Calculated properties

Ni₂SbZr₂, thin (100)-oriented layer, ~10 Å thick, indexed on the ordered crystal's axes, outermost Ni replaced by Au
functional: DFT-HSE06
electronic density of states near the Fermi level (within about 0.2 eV): 0.427 states/eV per atom

BaCrS₃ (P6₃/mmc), (10-10)-oriented surface, film thickness 5.7 Å
functional: DFT-r2SCAN
electronic density of states near the Fermi level (within about 0.2 eV): 0.394 states/eV per atom
DOS spin polarization near EF: 73.27 %
maximum spin magnetic moment on a single atom: 2.376 μB

AuBi₂Ga (R3m), at p = 1.5 GPa
functional: r2SCAN-L
electronic density of states near the Fermi level (within about 0.2 eV): 0.516 states/eV per atom
mean magnitude of the group velocity on the Fermi surface: 5.849 10⁵ m/s

Ni₃Ti₅ (P4/mmm)
functional: DFT-r2SCAN
electronic density of states near the Fermi level (within about 0.2 eV): 0.964 states/eV per atom

CdN₂Si (I-4m2), lattice fixed to that of CdCN₂
functional: DFT (LDA)
electronic density of states near the Fermi level (within about 0.2 eV): 0.087 states/eV per atom

AuIn₄Pd (P4/mmm)
functional: DFT (LDA)
electronic density of states near the Fermi level (within about 0.2 eV): 0.349 states/eV per atom

PtSi (platinum silicide) (Cmcm)
functional: DFT-r2SCAN
electronic density of states near the Fermi level (within about 0.2 eV): 0.293 states/eV per atom
mean magnitude of the group velocity on the Fermi surface: 5.527 10⁵ m/s
unscreened plasma energy averaged over polarisation directions: 4.202 eV
bulk resistivity × MFP, directional mean: 20.68 10⁻¹⁶ Ω m²
experiment: PtSi (Pnma): plasma energy = 3.69 eV (film, IR ellipsometry)

MoAs (molybdenum monoarsenide) (P-6m2), -2% strain applied along the [0001] axis
functional: HSEsol+SOC
electronic density of states near the Fermi level (within about 0.2 eV): 0.360 states/eV per atom
mean magnitude of the group velocity on the Fermi surface: 6.476 10⁵ m/s

CFe₂LaSi₂Y (Cm), -1.2% strain applied along the [010] axis
functional: DFT-PBEsol
electronic density of states near the Fermi level (within about 0.2 eV): 0.468 states/eV per atom
strain energy: 1.346 meV per atom
uniaxial stress σ (positive in tension): -2.253 GPa

GeNb₂SiTa₂ (P4mm)
functional: DFT-r2SCAN
electronic density of states near the Fermi level (within about 0.2 eV): 0.476 states/eV per atom

C₅Mo₂Si₃ (R3m), -1.5% strain along the [0001] axis, no transverse cell relaxation
functional: DFT-r2SCAN
electronic density of states near the Fermi level (within about 0.2 eV): 0.299 states/eV per atom
strain energy: 3.862 meV per atom
uniaxial stress σ (positive in tension): -7.313 GPa

Co₃Ni₂Pt₃ (Immm)
functional: DFT-PBEsol
electronic density of states near the Fermi level (within about 0.2 eV): 1.210 states/eV per atom
DOS spin polarization near EF: -69.06 %
G_VRH: 112.2 GPa
polycrystalline Young's modulus (Hill): 292.1 GPa
maximum spin magnetic moment on a single atom: 1.863 μB
Poisson's ratio (Hill): 0.302

W (P6/mmm)
functional: DFT-HSE06
electronic density of states near the Fermi level (within about 0.2 eV): 1.168 states/eV per atom
mean magnitude of the group velocity on the Fermi surface: 3.232 10⁵ m/s

HfSe₃ (hafnium triselenide) (Cmcm), (010) plane strained biaxially by +1%
functional: rev-vdW-DF2
electronic density of states near the Fermi level (within about 0.2 eV): 0.094 states/eV per atom
strain energy: 1.553 meV per atom
average in-plane stress (σxx + σyy)/2 (tensile > 0): 1.181 GPa

SrPd2In (Pmma), +2% biaxial strain in the (001) plane, other dimensions held
functional: DFT-r2SCAN
electronic density of states near the Fermi level (within about 0.2 eV): 0.388 states/eV per atom
strain energy: 7.930 meV per atom
average in-plane stress (σxx + σyy)/2 (tensile > 0): 2.727 GPa

MoNbS₄ (Pmmn), isolated sheet, 1-layer-thick film
functional: DFT (LDA)
electronic density of states near the Fermi level (within about 0.2 eV): 0.509 states/eV per atom

CNNb₂Ti₂ (P3m1)
functional: DFT-HSE06
electronic density of states near the Fermi level (within about 0.2 eV): 0.457 states/eV per atom

Ti2Nb3 (R-3m), on the lattice of Ti2W3
functional: DFT-r2SCAN
electronic density of states near the Fermi level (within about 0.2 eV): 1.326 states/eV per atom
unscreened plasma energy averaged over polarisation directions: 5.442 eV
intraband plasma frequency ωp (E ∥ ab): 5.618 eV
intraband plasma energy for polarisation parallel to the c axis: 5.072 eV
bulk resistivity × MFP, directional mean: 7.198 10⁻¹⁶ Ω m²
resistivity–mean free path product in the basal plane: 6.751 10⁻¹⁶ Ω m²

Ge₂Ni₂Np (I4/mmm), (100)-oriented surface, film thickness 8.0 Å
functional: SOGGA
remark: not the ground state
electronic density of states near the Fermi level (within about 0.2 eV): 1.991 states/eV per atom
DOS spin polarization near EF: 73.88 %
maximum spin magnetic moment on a single atom: 3.921 μB

Ir₂SSe₅Zr (Cm)
functional: r2SCAN+rVV10
electronic density of states near the Fermi level (within about 0.2 eV): 0.468 states/eV per atom

CaLa2Ir (R3m)
functional: AM05
electronic density of states near the Fermi level (within about 0.2 eV): 1.047 states/eV per atom
mean magnitude of the group velocity on the Fermi surface: 2.950 10⁵ m/s

AsCa₂Sb₂ (Immm)
functional: DFT-PBEsol
electronic density of states near the Fermi level (within about 0.2 eV): 0.277 states/eV per atom

Tl2PBi (I-42d)
functional: DFT (LDA)
electronic density of states near the Fermi level (within about 0.2 eV): 0.162 states/eV per atom

V3Te2Se4 (Cm), +2% uniaxial strain along [010]
functional: r2SCAN+D3(BJ)
electronic density of states near the Fermi level (within about 0.2 eV): 0.471 states/eV per atom
strain energy: 2.395 meV per atom
uniaxial stress σ (positive in tension): 2.081 GPa

V5Pd (Cmmm)
functional: r2SCAN+rVV10
electronic density of states near the Fermi level (within about 0.2 eV): 0.855 states/eV per atom

ScHf2B6 (P6/mmm)
functional: DFT-PBEsol
electronic density of states near the Fermi level (within about 0.2 eV): 0.152 states/eV per atom
G_VRH: 246.8 GPa
polycrystalline Young's modulus (Hill): 554.1 GPa
C11: 600.4 GPa
C12: 55.42 GPa
C13: 110.0 GPa

beta-molybdenum diboride (R-3m)
functional: TPSS
electronic density of states near the Fermi level (within about 0.2 eV): 0.314 states/eV per atom

CaIrP (P-6m2)
functional: DFT-HSE06
electronic density of states near the Fermi level (within about 0.2 eV): 0.510 states/eV per atom
mean magnitude of the group velocity on the Fermi surface: 6.106 10⁵ m/s

C₂TaZr₂ (C2/c), lattice fixed to that of Ti₂TaC₂
functional: r2SCAN+SOC
electronic density of states near the Fermi level (within about 0.2 eV): 0.386 states/eV per atom

BaPtSiSr, thin (11-20)-oriented layer, ~11 Å thick, indexed on the ordered crystal's axes, outermost Ba replaced by Ca
functional: DFT-r2SCAN
electronic density of states near the Fermi level (within about 0.2 eV): 0.746 states/eV per atom

L12 Fe₃Ge, up-up-down spin configuration
functional: AM05
electronic density of states near the Fermi level (within about 0.2 eV): 1.762 states/eV per atom
mean magnitude of the group velocity on the Fermi surface: 1.407 10⁵ m/s
DOS spin polarization near EF: 1.75 %
maximum spin magnetic moment on a single atom: 1.843 μB
energy relative to the FM-initialized state: 194.1 meV per Fe atom
experiment: Fe3Ge (Pm-3m): ordered moment = 2.2 μB (for Fe, magnetization and Mossbauer spectroscopy)

CGe₂Si₅ (Pmm2)
functional: optB88-vdW
electronic density of states near the Fermi level (within about 0.2 eV): 0.045 states/eV per atom